First-principles data

In2S3 (P61, #169) | r2SCAN+rVV10 (remark: without LO-TO splitting) | highest zone-center phonon 350 cm-1 [measured: In2S3 (tetragonal defect spinel, I41/amd): highest zone-centre phonon = 367 cm⁻¹ (Raman scattering)]
Mg2B2O5 (P1, #1) | DFT-r2SCAN | energy above hull 74 meV/atom | cohesive energy 6.11 eV/atom | density 2.80 g/cm³ [measured: Mg2B2O5 (phase not stated): density = 2.91 g/cm³ (single crystal, whiskers, printed as relative density)]
Fe2Ta (P63/mmc, #194) | DFT-r2SCAN (remark: metallic, and in good metals electrons carry most of the heat) | bulk over shear modulus 1.88 | longitudinal sound speed 5.26 km/s | transverse sound speed 2.93 km/s | mean sound speed 3.27 km/s | Debye temperature 408 K | minimum lattice thermal conductivity 1.1 W/(m K)
BAs (F-43m), Mg migration by the vacancy mechanism, zinc-blende, on B's site, paired with a vacancy of B, charge -4 | DFT-r2SCAN (remark: The guest and the vacancy have formal charges of one sign, so they may repel, and be kept together only by the definition; The r2SCAN search in 216 sites also met a path whose top is at only about 3.3 eV; The program warned of excitonic_instability at the lowest form or on the highest hop, so an electronic state may not be the lowest; At the highest saddle the closed shell isn't the lowest electronic state; In r2SCAN a state with 2 unpaired electrons is lower at the lowest form or the saddle, and no path was calculated in it) | migration barrier (in all three dimensions) 3.70 eV
ZnCa2O3 (Cmc21, #36) | DFT-r2SCAN | formation energy -2.60 eV/atom
InAsP (P fraction 0.3125)/CdSe on a (110) In0.125Ga0.875Sb substrate | HSE06 + SOC | hole barrier from the first layer into the second 0.746 eV | theoretical first layer's gap 0.299 eV | theoretical second layer's gap 1.342 eV
Ba3Mg2Cu2P4 (P-3m1) | DFT-r2SCAN | mean phonon frequency 173 cm-1 | Debye temperature of the mean phonon frequency 332 K | widest phonon gap 0 cm-1 | zero point energy 32.1 meV/atom | isochoric specific heat at 298 K 0.360 J/(g K)
MoTlK2Cl8 (P2/m, #10) | r2SCAN+U+rVV10 | nearest neighbours (Mo–Cl) 2.44 Å | nearest neighbours (Tl–Cl) 2.48 Å | nearest neighbours (K–Cl) 3.00 Å
MgSiO3 (R32, #155), under 8 GPa | DFT-r2SCAN | volume 8.4 Å³/atom [measured: MgSiO3 (Pbca) at ambient pressure: volume = 10.43 Å³/atom (diffraction)]
CoSbSe (Pmn21) | DFT-r2SCAN | electrons per atom (filled shells, Se 4p) 4.5 | band centre from the Fermi level (filled shells, Se 4p) -4.27 eV
ReTl2F6 (P-3m1, #164) | DFT-r2SCAN | distance to the next valence band of its spin 0.00 eV
AuPdZr2 (P4/mmm, #123) | GAM | formation energy -0.32 eV/atom
La3Pd5 (P-62m) | DFT-r2SCAN | shear modulus 25.3 GPa | Young's modulus 69.5 GPa | Poisson ratio 0.37 | density 8.76 g/cm³ | hydrostatic bulk modulus 90.2 GPa | universal anisotropy index 0.05
terlinguaite (Hg2OCl) | DFT-r2SCAN | mean on site force constant (Hg) 141 N/m | mean on site force constant (O) 157 N/m | mean on site force constant (Cl) 46 N/m
SnCa6O8 (Fm-3m, #225), point defect Al_Sn | r2SCAN with HSE06 band edges (remark: further charges may be stable) | emission width at 300 K (electron capture at charge 0) 0.72 eV
IrRu3(11-20) surface (P-6m2, #187), 6.7 Å slab | DFT-PBEsol | work function 4.64 eV